Simulation summary

NaSmSe₂ [R3̄m, #166] | PBE (remark: 4f moments left out) | net magnetic moment μ: 0.0 μ_B/atom
Rb₂K₂Au₉ [R3̄m, #166] | r2SCAN | net magnetic moment μ: 0.0 μ_B/atom
zinc-blende HgSe [F-43m], at 4 GPa | PBEsol (remark: without LO-TO splitting) | highest-frequency Γ mode without LO–TO splitting: 146 cm-1 [observed: HgSe (F-43m) at ambient pressure: highest zone-centre phonon = 132 cm⁻¹ (far-infrared reflectivity)]
Ti₂NbCN₂ [I4mm, #107] | PBEsol (remark: without LO-TO splitting) | highest-frequency Γ mode without LO–TO splitting: 669 cm-1
Sc₃ReC₄ [Immm, #71] | r2SCAN+rVV10 | mass per unit volume: 6.64 g cm⁻³ | E_hull (compound itself excluded from the hull): 75 meV per atom | cohesive energy of the solid: 6.99 eV atom⁻¹ | total density of states (TDOS) at E_F: 0.17 per eV per atom
Cr₂SiO₄ [Fddd, #70] | r2SCAN | mass per unit volume: 4.27 g cm⁻³ | E_hull (compound itself excluded from the hull): 113 meV per atom | cohesive energy of the solid: 5.63 eV atom⁻¹
GeSiC2 [P-4m2] | HSE06@PBE | theoretical energy gap: 2.4 eV
Ag₃Rh [P6̄m2, #187] | PBEsol | wavenumber of the lowest-lying optical phonon at the Brillouin zone centre (negative if imaginary): 52.47 cm-1